optB88-vdW+U run on VMo2WO8 (#10) finished: density of states N(E) averaged over approximately EF ± 0.4 eV = 0.436 states/eV per atom
GGA-PBEsol run on Cu4FeS4 (#121), under 3 GPa pressure finished: atomic volume = 16 Å³ per atom
r²SCAN run on Pm2SeO6 (#14) finished: density = 6.60 g/cm³, formation energy ΔEcp relative to the most competing phases = 49 meV per atom
r²SCAN run on Hf4Zr6Rh9AuPb2Bi8 (P-4) finished: K0 = 132 GPa
r²SCAN run on V4Yb3GdO16 (#21) finished: calculated Eg (with SOC) = 0.67 eV
r²SCAN run on MoTaO (#5) (remark: the magnetic order is undecided) finished: magnetic moment per atom = 0.0 μB per atom
HSE run on MgPH (#62) finished: atomic volume = 19 Å³ per atom
r²SCAN run on Sc5As4Se (#71) finished: calculated band gap Eg = 0.0 eV
GGA-PBEsol run on Na3TaSeTe3 (R3m) finished: modulus of rigidity (Hill average) = 5.56 GPa, isotropic Young's modulus in the Voigt–Reuss–Hill (VRH) scheme = 15.22 GPa, elastic stiffness constant C11 = 26.27 GPa, elastic stiffness constant C12 = 15.58 GPa, elastic stiffness constant C13 = 14.31 GPa
HSE run on Ir2ZrSSe5 (#8), under 3 GPa pressure finished: calculated band gap Eg = 0.0 eV
BLYP run on AlRu2MoN4 (P3m1) finished: density of states N(E) averaged over approximately EF ± 0.2 eV = 0.464 states/eV per atom
SevenNet-0 (machine-learned potential) run on La4N3 (I4/mmm) finished: atomic volume = 21 Å³ per atom
r²SCAN run on ZnCN2 (I-42d), (100) surface, ending in Zn over CN2 finished: occupied surface-state level above the bulk VBM = 0.13 eV, energy separation of unfilled surface states below the conduction-band bottom = 0.42 eV, isotropic surface stress f (tensile positive) = -1.0 N/m
r²SCAN run on L12 Pt3Sc(110) (#221), outermost layer a half layer of Pt, subsurface ScPt finished: outward relaxation of surface Pt atoms relative to the slab center = -0.16 Å
PET-OMat-S (machine-learned potential) run on Sn2Si3Ge3 (#8) finished: K0 = 57 GPa
r²SCAN run on Al3Fe3Mn2 (#71) finished: density = 5.66 g/cm³, formation energy ΔEcp relative to the most competing phases = 63 meV per atom, atomisation energy per atom = 4.10 eV/atom, density of states at the Fermi energy = 0.48 per eV per atom
r²SCAN run on La6Ti3S14 (P3), (01-11) surface, ending in half a plane of LaS over LaS and S, from the bulk band edges finished: surface ionization potential = 3.3 eV
r²SCAN run on RbSm(CO3)2 (C2/c) finished: hole mass 18° off [101] = 2.7 m0, hole effective mass along b = 4.8 m0, hole mass 6° off [10−1] = 17 m0
r²SCANh run on β-NaBH4 (#137) finished: calculated band gap Eg = 7.6 eV
r²SCAN+U run on CoZnF4 (#15) finished: magnetic moment per atom = 0.0 μB per atom
r²SCAN run on Al5IrFe4 (#47) finished: K0 = 147 GPa
r²SCAN run on NaBrO3 (#198) finished: a = 6.671 Å [observed: a = 6.707 Å (gamma-irradiated to 5.11 Mrad, X-ray symmetric focusing camera)]
r²SCAN run on ZnCdO2 (#115) finished: O-site Vzz = -1.97 ×10²¹ V/m², asymmetry parameter η of the O EFG tensor = 0.31, O NQCC (absolute value) = 1.22 MHz, highest nuclear quadrupole resonance frequency of oxygen = 0.360 MHz
r²SCAN run on SnAuY (#186) finished: atomic volume = 24 Å³ per atom [observed: volume = 22.87 Å³/atom (diffraction)]